Calculations on KLiAgPS4 (I-4) with r2SCAN yield a basal-plane hole effective mass of 1.1 m₀ and a c-axis hole mass mh,c of 0.93 m₀.

Calculations on Pd2AuAgSn4 (P-3m1) (+1.5% uniaxial strain along [0001], other dimensions held) with HSE06 yield a calculated band-gap energy of 0.0 eV.

With r2SCAN, we obtain for rock-salt LiH a κph,a (300 K, r2SCAN BTE) of 22.56 W m-1 K-1, a phonon thermal conductivity along b at room temperature from r²SCAN Boltzmann transport calculations of 22.56 W m-1 K-1, a c-axis phonon thermal conductivity κph at room temperature (Boltzmann transport equation, r²SCAN meta-GGA) of 22.56 W m-1 K-1, a r2SCAN BTE mean free path Λ50 at 50% thermal conductivity accumulation at room temperature of 23.1 nm, an isotope-pure κph at room temperature, averaged over directions (BTE, r2SCAN) of 26.95 W m-1 K-1 and a τ_4ph⁻¹/τ_tot⁻¹ for heat-carrying modes (r2SCAN-BTE, T = 300 K) of 15.1 %. In the lab, it shows a thermal conductivity of 10.54 W/(m K) (solid) and a thermal conductivity of 0.15 W/(cm K) (rocksalt, 298 K).

With r2SCAN, we obtain for Zr3AuZn3 (Imm2) a spontaneous magnetization of 0.13 T and a DOS spin polarization at EF of -11 %.

Calculations on Sc6MgIn (P4/mmm) with r2SCAN yield an interband imaginary permittivity ε″ at 0.5 eV of 55, an interband imaginary permittivity ε″ at 0.75 eV of 49, an interband imaginary permittivity ε″ at 1 eV of 34, an interband imaginary permittivity ε″ at 1.25 eV of 30, an interband imaginary permittivity ε″ at 1.5 eV of 20 and an interband imaginary permittivity ε″ at 2 eV of 13.

Calculations on CrMoSe4 (P-6m2) (at T = 600 K) with r²SCAN+rVV10 (remark: metallic, and in good metals electrons carry most of the heat; the lattice part leaves out scattering by electrons, so may be too high) yield a lattice contribution to the thermal conductivity of 13 W m-1 K-1, a lattice thermal conductivity κl in the absence of isotopic disorder of 13 W m-1 K-1, a lattice thermal conductivity including grain-boundary scattering (100 nm grains) of 8.2 W m-1 K-1, a lattice thermal diffusivity αL of 6.4 mm²/s, a volumetric specific heat at constant volume of 1.97 MJ/(m³ K) and a mode-heat-capacity-weighted average anharmonic linewidth as a percentage of frequency of 1.2.

Calculations on Ba2PrSbO6 (R-3) (at T = 300 K) with r2SCAN yield a phonon frequency below which 50% of the heat is carried of 131 cm⁻¹ and a phonon frequency below which 90% of the heat is carried of 407 cm⁻¹.

Calculations on NiPd3Ag (C2/c) with r2SCAN yield a ρ of 10.97 g/cm³, an average nearest-neighbour interatomic distance of 2.671 Å, a cell parameter a of 4.786 Å, a b-axis length of 13.68 Å, a lattice parameter c of 4.787 Å and a β angle of the conventional unit cell of 110.2 deg.

Calculations on NaInSb4 (C2/c) with r²SCAN+rVV10 yield a calculated Eg^dir of 1.10 eV.

Calculations on Ag2TeI8 (C2/m) with r²SCAN+rVV10 yield an E_hull of 59 meV/atom, a cohesive energy per atom of 1.96 eV atom⁻¹, a ρ of 5.00 g/cm³ and a ΔEf with SOC of -0.090 eV atom⁻¹.

Calculations on holes in InTe (R-3m) with HSE06 with spin–orbit coupling yield a 600 K Seebeck coefficient when doped to 1e+18 carriers per cubic centimeter of 450 μV/K, a 600 K Seebeck coefficient when doped to 1e+19 carriers per cubic centimeter of 258 μV/K and a 600 K Seebeck coefficient when doped to 1e+20 carriers per cubic centimeter of 102 μV/K.

Calculations on Cs2Ag2SrBr6 (C2/m) with r²SCAN+rVV10 yield a mean Bader effective charge QB of Cs of 0.86 e, a mean Bader effective charge QB of Ag of 0.46 e, a mean Bader effective charge QB of Sr of 1.58 e and a mean Bader effective charge QB of Br of -0.70 e.

With HSE12, we obtain for SnSe (Pm-3m) (on the lattice of SnTe) a density of electronic states g(E) within roughly 0.2 eV on either side of the Fermi level of 0.200 states/eV per atom and an average Fermi velocity of 5.798 10⁵ m/s.

With r²SCAN with spin–orbit coupling, we obtain for TiPdP (Pnma) a magnetocrystalline anisotropy constant of 0.11 MJ/m³, a magnetic anisotropy ΔE of 0.030 meV per magnetic atom, a magnetic anisotropy field HK of 1.3 T, a dimensionless magnetic hardness (κ) of 1.72, a theoretical (BH)_max of 10 kJ/m³ and a magnetic polarization J (spin only) of 0.22 T.

Calculations on electrons trapped by the film itself in amorphous tellurium-oxygen (33.3 at.% Te and 66.7 at.% O) (⟨…⟩ over sites) with r2SCAN (remark: the same calculation in HSE06 failed its lab check; a learned potential made the glass) yield a (0/1−) CTL above the VBM of 2.48 eV, a (1−/2−) CTL above the VBM of 1.57 eV and a (0/2−) CTL above the VBM of 2.02 eV.

Calculations on CaPu(PO4)2 (C2/m) with r²SCAN+U yield a number of 6d electrons per plutonium atom in filled states of 1.3, a Pu 6d-band center vs. VBM (occupied states) of -4.25 eV, a number of 5f electrons per plutonium atom in filled states of 4.7, a Pu 5f-band center vs. VBM (occupied states) of -1.70 eV, a number of 3p electrons per phosphorus atom in filled states of 1.0 and a P 3p-band center vs. VBM (occupied states) of -5.10 eV.

With HSE12s, we obtain for Au3GeBi2 (I4/mmm) a density of electronic states g(E) within roughly 0.2 eV on either side of the Fermi level of 0.386 states/eV per atom.

Calculations on PdAu7 (Fm-3m) with r2SCAN yield a small-sphere absorption in water over the 400–700 nm range of 27 μm²/μm³ and a small-sphere absorption in water over the 700–1350 nm range of 3.2 μm²/μm³.

With PET-MAD-S 1.6 (machine-learned potential), we obtain for InBPSb (P-4m2) an E_f of 0.2 eV atom⁻¹.

Calculations on Rb3Cm(PO4)2 (P-3m1) with r²SCAN shifted to the HSE06 gap yield a real part of the refractive index at 589 nm with the electric field perpendicular to c of 1.63 and a nc(589 nm) of 1.62.

Calculations on K2Cd3Cl8 (C2/m) with r²SCAN+rVV10 yield a number of 3p electrons per potassium atom in filled states of 6.0, a K 3p-band center vs. VBM (occupied states) of -11.10 eV, a number of 4d electrons per cadmium atom in filled states of 10, a Cd 4d-band center vs. VBM (occupied states) of -6.29 eV, a number of 3p electrons per chlorine atom in filled states of 5.7 and a Cl 3p-band center vs. VBM (occupied states) of -1.16 eV.

With r2SCAN, we obtain for Nb4Ge2C (Fd-3m) a V/N of 15 A^3/atom.

With LDA, we obtain for CO2 (P42/mnm) (at 1.5 GPa) a V/N of 11 A^3/atom. In the lab, CO2 (Pa-3) at ambient pressure shows a volume of 14.82 Å³/atom (150 K, diffraction).

With r2SCAN, we obtain for Ca3AlAs3 (Pnma) an E_f of -1.3 eV atom⁻¹.

With r²SCAN+rVV10, we obtain for Y6Ge2AsTe3 (C2/m) a stiffness matrix element C46 of -7.6 GPa.

Calculations on AgZrCl5 (C2/c) with r²SCAN+rVV10 yield an E_hull of 72 meV/atom, a cohesive energy per atom of 3.91 eV atom⁻¹ and a ρ of 3.53 g/cm³.

Calculations on La2Pt3CuSi4 (P-4m2) with r2SCAN yield a number of 3d electrons per copper atom in filled states of 9.7, an EF-referenced center of mass of the occupied Cu 3d partial DOS of -3.29 eV, a number of 3p electrons per silicon atom in filled states of 2.9 and an EF-referenced center of mass of the occupied Si 3p partial DOS of -3.68 eV.

With r²SCAN+rVV10, we obtain for YSbS3 (P21/m) (at T = 300 K) a median vg (heat carriers, lowest-κ direction) of 1.7 km/s and a median τ of heat-carrying phonons along the direction of lowest κ of 17 ps.

With r2SCAN, we obtain for CaCu8As4 (I4/m) (remark: metallic, and in good metals electrons carry most of the heat) a B/G of 3.62, a longitudinal sound velocity of 4.10 km/s, a transverse acoustic velocity of 1.84 km/s, an average acoustic velocity of 2.08 km/s, a Debye temperature TD of 248 K and an amorphous limit of the lattice thermal conductivity of 0.70 W m-1 K-1.

With r2SCAN, we obtain for PdGa5 (I4/mcm) (+2.25% [110]/[001] shear strain) an average nearest-neighbour interatomic distance of 2.584 Å, a minimum distance from Pd to its nearest neighbors of 2.482 Å and a d_max from Pd to its first coordination shell of 2.715 Å.

With r²SCAN+rVV10, we obtain for CsZnPuTe3 (Cmcm) an E_hull of 0.0 meV/atom, a cohesive energy per atom of 3.46 eV atom⁻¹, a ρ of 6.23 g/cm³ and a ΔEf with SOC of -1.159 eV atom⁻¹.

Calculations on FeTiO3 (P1) with r²SCAN+U and HSE06 (remark: signs depend on the cell's orientation) yield a piezo coefficient d31 of -0.2 pC/N, a piezo coefficient d32 of 0.3 pC/N, a piezo coefficient d33 of -0.3 pC/N, a piezo coefficient d34 of 2.0 pC/N, a piezo coefficient d35 of 3.1 pC/N and a piezo coefficient d36 of 1.1 pC/N.